In experiments on SrTiO3 (Pm-3m), the C44 is 120.8 GPa (cubic perovskite, single crystal, 295 K, resonant ultrasound spectroscopy). Calculations on cubic perovskite SrTiO3 with rVV10 yield a C33 of 319 GPa, a C44 of 110 GPa and a C66 of 110 GPa.
Calculations on tetragonal V2MoO6 [P4_2/mnm, tetragonal] with r2SCAN+U yield a mass density of 5.22 g/cm3.
Calculations on CoCu5 [P2/m] with PBEsol+DMFT yield a largest long-lived d-shell local moment in the paramagnetic state of 1.259 μB, a max. instantaneous d moment of 1.684 μB and a quasiparticle mass enhancement of 3.804.
With r2SCAN+rVV10, we obtain for triclinic C6H14Cl4N2Pd [P-1, triclinic] an E above hull of 132 meV atom⁻¹, an E_coh of 3.98 eV atom⁻¹ and a mass density of 2.16 g/cm3.
Calculations on the La vacancy (V_La) in H-type La2Si2O7 (2i site at (0.24, 0.72, 0.35)) with r2SCAN with HSE06 band edges (remark: further charges may be stable) yield a zero-phonon line for electron capture in charge state -2 of 4.74 eV, an average phonon energy ⟨ħω⟩ for electron trapping at a defect of charge -2 of 66 meV and a peak photon energy emitted if electron capture by the -2 charge state is radiative of 3.36 eV.
With rVV10, we obtain for rhombohedral AlFBrI [R3m, rhombohedral] a lowest ω_opt(Γ) (< 0 if imaginary) of -186.0 cm⁻¹.
Calculations on tetragonal BeZnSi2P4(001) surface [I-4, tetragonal] (terminated by half a plane of P over ZnSi, from the bulk band edges) with HSE yield a surface electron affinity of 4.27 eV.
With r²SCAN, we obtain for orthorhombic ZrTaMn [Imma, orthorhombic] (remark: metallic, and in good metals electrons carry most of the heat) a bulk/shear modulus ratio of 1.82, a longitudinal elastic wave velocity (vl) of 4.58 km s⁻¹, a vt of 2.58 km s⁻¹, an average speed of sound of 2.87 km s⁻¹, a Debye temperature of 325 K and a minimum lattice thermal conductivity of 0.79 W/m·K.
With r²SCAN, we obtain for monoclinic Zn6Ga5Al [C2/m, monoclinic] a ρλ product along the least favorable axis of 13.4 ×10⁻¹⁶ Ω m².
Calculations on monoclinic Ag2SiS3 [Cc, monoclinic] with r2SCANh yield a calculated direct gap Eg,dir of 2.463 eV.
With HSE, we obtain for a N dopant on an O site neighboring H in an interstitial position (N_O–H_i) in anatase (TiO2) (remark: N_O–H_i(+6) may not be converged) an Eb (positive if bound) for EF at midgap of -0.17 eV.
With r2SCAN+rVV10, we obtain for monoclinic VS3 [P2_1/m, monoclinic] a V RMS displacement per axis at 0 K of 0.041 Å and a S RMS displacement per axis at 0 K of 0.052 Å.
Calculations on orthorhombic Hf3AlN(130) surface [Cmcm, orthorhombic] with r²SCAN yield a surface formation energy of 1.97 J/m².
Calculations on La2CuZnO6 [R-3] with r²SCAN yield a lateral contraction ratio ν of 0.36, a mass density of 7.12 g/cm3 and a K of 165 GPa.
Calculations on Ti3Si2 [P4/mbm] with r²SCAN yield a superconducting critical temperature Tc at μ* = 0.10 of 0.26 K and a superconducting critical temperature Tc at μ* = 0.16 of 0.00 K.
Calculations on monoclinic Sr2Pd6AlSi [C2/m, monoclinic] with r²SCAN yield a lightness (L*) of 76, an a* (CIELAB colour) of 1, a colour coordinate b* of -4 and a CIELAB chroma of 4.
With r²SCAN, we obtain for cubic Ti3Cu3N [Fd-3m, cubic] a Vzz at the Ti nucleus of -4.57 ×10²¹ V/m², a η of the EFG at Ti of 0.53, a modulus of the titanium nuclear quadrupole coupling e²Qq/h of 27.3 MHz, a highest ν_NQR(Ti) of 5.68 MHz, a Vzz at the N nucleus of -0.33 ×10²¹ V/m² and a η of the EFG at N of 0.00.
Calculations on Ca2Sn2S5 [Cmc21] with r2SCAN+rVV10 yield an avg. Bader vol. (Ca) of 14.0 Å³, an avg. Bader vol. (Sn) of 22.2 Å³ and an avg. Bader vol. (S) of 30.8 Å³.
Calculations on interstitial Zr in Zr3SiO8 [I-42m] with r2SCAN with HSE06 band edges (remark: further charges may be stable) yield a transition level ε(5+/4+) measured from the VBM of 0.35 eV, a transition level ε(5+/4+) measured down from the CBM of 5.31 eV, a transition level ε(4+/2+) measured from the VBM of 3.31 eV, a transition level ε(4+/2+) measured down from the CBM of 2.35 eV, a transition level ε(2+/+) measured from the VBM of 4.66 eV and a transition level ε(2+/+) measured down from the CBM of 0.99 eV.
With r2SCAN+U, we obtain for rhombohedral CrIrF6 [R-3, rhombohedral] an incompressibility of 55 GPa.
With HSE, we obtain for cubic Co4Mn3Fe [Im-3m, cubic] an electronic density of states near the Fermi level (within about 0.4 eV) of 0.473 states/eV per atom, a spin polarisation near the Fermi level of -56.53 %, a shear modulus (VRH average) of 38.69 GPa, a Young's modulus (Voigt–Reuss–Hill average) of 102.0 GPa, a highest phonon frequency at q = 0 for the cell used in the calculation of 273.4 cm⁻¹ and a maximum spin magnetic moment on a single atom of 3.885 μB.
Calculations on monoclinic CaYAgTe3 [P2_1/m, monoclinic] with r2SCAN+rVV10 yield a cell volume per atom of 29.7 Å3/atom.
With r²SCAN, we obtain for tetragonal Y3P2Se [I4/mmm, tetragonal] a 4d orbital population per Y atom (occupied states) of 2.0, a 3p orbital population per P atom (occupied states) of 4.0, an occupied P 3p band centre relative to EF of -3.07 eV, a 4p orbital population per Se atom (occupied states) of 4.6 and an occupied Se 4p band centre relative to EF of -4.99 eV.
Calculations on monoclinic ScZr4Zn [C2/c, monoclinic] with r²SCAN yield a modulus of the zinc nuclear quadrupole coupling e²Qq/h of 13.7 MHz and a highest ν_NQR(Zn) of 3.72 MHz.
With r2SCAN and r2SCAN+rVV10, we obtain for rhombohedral SnP2Se3S3 [R3, rhombohedral] an ε∞ of 7.41, an ionic contribution to the dielectric constant of 3.75, a RI of 2.72, a Δn of 0.629, a normal-incidence reflectance below the band gap of 0.214 and an electronic contribution to the polarizability of 35.8 Å³ per formula unit.
With r2SCAN+rVV10, we obtain for glassy AsSe (atomic ratio As:Se = 45:55) (remark: a learned potential made the glass; its conductivities tend to be high) a 300 K min. thermal conductivity (Cahill-Pohl) of 0.26 W/m·K, a Cahill–Pohl κ_min(T → ∞) of 0.26 W/m·K, a longitudinal speed of sound of 2.19 km s⁻¹ and a transverse sound velocity of 1.15 km s⁻¹.
With r²SCAN, we obtain for tetragonal KRb2MoSe4 [I-42m, tetragonal] a mass density of 3.761 g/cm3, an average distance from each atom to its closest neighbor of 2.739 Å, a mean separation ⟨d⟩ between potassium and its 4 closest neighbors of 3.250 Å and a mean separation ⟨d⟩ between rubidium and its 4 closest neighbors of 3.391 Å.
Calculations on a bilayer with molybdenum sulfide selenide on top of W0.5Mo0.5S2 with HSE06 with r2SCAN's spin-orbit shift yield a calculated Eg(Mo0.5W0.5S2) of 2.051 eV and a calculated Eg(MoSeS) of 1.938 eV.
When unstrained Bi2Se3 (R-3m) is measured, the highest zone-centre phonon is 174.5 cm⁻¹ (single crystal, Raman scattering). With GFN1-xTB (tight binding), we obtain for rhombohedral Bi2Se3 [R-3m, rhombohedral] (uniaxial strain ε = -3% along [0001]) (remark: without LO-TO splitting) a highest-frequency Γ mode without LO–TO splitting of 205 cm⁻¹.
With r²SCAN, we obtain for rhombohedral SrMg2Ag9 [R-3m, rhombohedral] a cell volume per atom of 20.4 Å3/atom.
Calculations on Rb on Cd's site in CsRb2CdH5 [I4/mcm] (in equilibrium with the phases into which the crystal would decompose) with r2SCAN with HSE06 band edges yield a formation energy (charge +3, Fermi level at VBM) of -2.24 eV, a formation energy (charge +2, Fermi level at VBM) of -0.70 eV, a formation energy (charge +1, Fermi level at VBM) of 0.07 eV and a formation energy (charge -1, Fermi level at VBM) of 4.41 eV.
With r²SCAN, we obtain for rhombohedral Sc2C3N6 [R-3c, rhombohedral] a lowest ω_opt(Γ) (< 0 if imaginary) of 76.44 cm⁻¹.